## In0.0625Al0.0625Ga0.875P–Ga0.375Al0.625As heterointerface (substrate: GaAs(001))
HSE06 + spin-orbit coupling results
electron barrier from the first layer into the second: 0.247 eV
hole barrier from the first layer into the second: 0.011 eV
calculated first layer's gap: 1.697 eV
calculated second layer's gap: 1.955 eV

## CaO12Sn4Sr3 (space group Pm), at 600 K
r2SCAN meta-GGA results
frequency below which heat is carried in 100 nm grains (50%): 70 cm-1
frequency below which heat is carried in 100 nm grains (90%): 505 cm-1

## Bi2ClH2I3 (space group P3m1)
r²SCAN+D3(BJ) results
remark: without LO-TO splitting
highest zone-center phonon: 796 cm⁻¹

## KZn(CO3)F (space group P-6c2), at 300 K
r2SCAN meta-GGA results
cubic forces at classical thermal displacements percent of harmonic: 15

## Nb2VW8 (space group C2/m)
r2SCAN meta-GGA results
bulk modulus: 279 GPa

## ZnRh0.5V1.5O4 (space group I41/a), statistically disordered mixed crystal
r²SCAN+U results
density: 5.69 g/cm³
volume above Vegard's law: -0.1 %

## Sr3RhAu2 (space group Pnma)
r2SCAN meta-GGA results
volume: 28.8 Å³ per atom

## AgAlSr (space group P63/mmc)
r2SCAN meta-GGA results
density: 4.55 g/cm³
energy above competing phases: 72 meV/atom
cohesive energy: 2.98 eV/atom
states at Fermi level: 0.55 per eV per atom

## Cs2F4O8W3 (space group C2)
r2SCAN meta-GGA results
density: 5.55 g/cm³
energy above competing phases: 18 meV/atom
cohesive energy: 5.64 eV/atom

## CN4Ti5 (space group R-3m)
r2SCAN meta-GGA results
shear modulus: 205 GPa
Young's modulus: 498 GPa
experiment: CN4Ti5 (alloy, Fm-3m): Young's modulus 451 GPa (298 K, sound velocity)

## KN3 (space group P4/mmm)
DFT (PBEsol) results
lowest optical phonon at the zone centre (negative if imaginary): 87.31 cm⁻¹
mean electronic relative permittivity: 2.488
long-wavelength refractive index (mean over directions): 1.577
birefringence (extraordinary less ordinary index): 0.424
experiment: KN3 (I4/mcm): electronic permittivity 2.3, size of the birefringence 0.14 (at 589 nm, approximate value)

## Ba3O9VZr2 (space group C2/m)
r²SCAN+U results
elastic constant (C11): 304 GPa
elastic constant (C12): 92.3 GPa
elastic constant (C13): 102 GPa
elastic constant (C22): 290 GPa
elastic constant (C23): 89.8 GPa
elastic constant (C33): 290 GPa